Simulation summary

## orthorhombic CGeSi2 (space group Pmn21)
PBE results
enthalpy of formation: 0.3 eV/atom

## cubic cesium tetrafluoroberyllate (space group Fd-3m)
PBE results
enthalpy of formation: -2.9 eV/atom

## tetragonal Mg3Te4Zn (space group I-42m)
r²SCAN+rVV10 results
enthalpy of formation: -0.9 eV/atom

## tetragonal zinc ferrite (space group I-42d)
r²SCAN+U results
enthalpy of formation: -1.6 eV/atom
measured: ZnFe2O4 (Fd-3m): formation enthalpy -1172 kJ/mol (298 K, Barin's thermochemical tables)